r2SCAN predicts that stibioclaudetite (AsO₃Sb) (P2₁/c, no. 14) has a high-frequency dielectric constant of 4.22.

r2SCAN+rVV10 gives orthorhombic AsTeY (Pnma, no. 62) a modulus of rigidity of 48.1 GPa, a Young's modulus of elasticity of 118 GPa, a ν of 0.23, a ρ_calc of 6.42 g/cm³, a modulus of hydrostatic compression of 71.4 GPa and an AU of 0.25.

r2SCAN+rVV10 gives a-Al₂SiO₅ (remark: a learned potential made the glass; this method failed its lab check; its conductivities tend to be low) an Allen-Feldman thermal conductivity at 600 K of 1.57 W/(m K).

r2SCAN gives orthorhombic FeMoSi (Pnma, no. 62) a volume of 13.1 Å³ per atom.

r2SCAN gives LiNb8O14 (Pbam) a minimum Nb–O interatomic distance of 1.95 Å and a minimum Li–O interatomic distance of 2.66 Å.

r2SCAN predicts that tetragonal Pt₉SnZn₂ (P4/mmm, no. 123) has a ⟨q_Bader⟩(Pt) of -0.32 e, a ⟨q_Bader⟩(Zn) of 0.81 e and a ⟨q_Bader⟩(Sn) of 1.24 e.

When unstrained InAs (F-43m) is measured, the volume is 27.79 Å³/atom (diffraction). LDA gives wurtzite indium monoarsenide (P6₃mc, no. 186) ((0001) biaxial strain, ε = -4.5%) a volume of 25.5 Å³ per atom.

r2SCAN gives a (1 1 0)-oriented surface of cubic IrAs₃ (iridium triarsenide) (Im-3, no. 204) (terminated by 2 As, with Ir₂As₂ beneath, from the bulk band edges) a surface electron affinity (EA) of 4.19 eV.